Calculated properties

When Al2AsSb in #115 (+2% equibiaxial strain in (001)) is calculated with GW (G₀W₀@PBE), the computed band gap is 1.25 eV. We ran HSE06 hybrid DFT on bismuth copper oxysulfide in #129 and found that its formation energy is -0.70 eV/atom. When the Ca-Ni-Sn compound CaNi4Sn2 in #140 is calculated with r2SCAN meta-GGA, the density is 7.48 g/cm³, the energy above competing phases is -25 meV/atom, the cohesive energy is 4.20 eV/atom and the states at Fermi level is 0.57 per eV per atom. When Tl3GaF6 (thallium gallium fluoride) in #14 is calculated with r2SCAN+rVV10, the volume is 17.5 Å³/atom. We ran DFT-LDA on niningerite (magnesium monosulfide) and found that its mean electron effective mass is 0.34 m_e. We ran r2SCAN+U+rVV10 on BaNi(O2)2 in Immm and found that its volume is 15.9 Å³/atom. When the (101) surface of tetragonal WSi2 in I4/mmm (5.9 Å film) is calculated with PET-OMat-S (machine-learned potential), the surface energy is 2.14 J/m2. We ran r2SCAN+rVV10 on Li2ZrF6 in P-31m and found that its lowest optical vibration is 162 cm⁻¹, its highest vibration at Γ, with the longitudinal shift is 643 cm⁻¹ and its total width of the hyperbolic ranges is 137 cm⁻¹. When sodium perchlorate in #88 is calculated with PBE0, the volume is 13.3 Å³/atom. In experiments on NaClO4 (Cmcm), the volume is 13.58 Å³/atom (diffraction). When P substituting for C (7-fold site) in Cr3C2 in Pnma (12.5% P) is calculated with r2SCAN meta-GGA, the density of states within about 0.4 eV of the Fermi level is 0.740 states/eV per atom. When TlCN in R3m is calculated with r2SCAN meta-GGA, the density is 6.29 g/cm³, the energy above competing phases is 374 meV/atom and the cohesive energy is 4.46 eV/atom. Experimentally, TlCN (CsCl type, Pm-3m) has a density of 5.96 g/cm³. We ran r2SCAN+rVV10 on indium sesquitelluride in #9 and found that its density-of-states mass of the electrons is 0.14 mₑ, its electron mass in the lightest direction is 0.14 mₑ, its electron mass in the heaviest direction is 0.16 mₑ, its electrons' distance to the next band at their edge is 0.16 eV, its density-of-states mass of the holes is 0.79 mₑ and its hole mass in the lightest direction is 0.20 mₑ. As measured, In2Te3 (F-43m) has an electron mass of 0.7 m_e (300 K). As measured, In2Te3 (α, F-43m) has a hole mass of 1.23 m_e (334 K, Hall effect).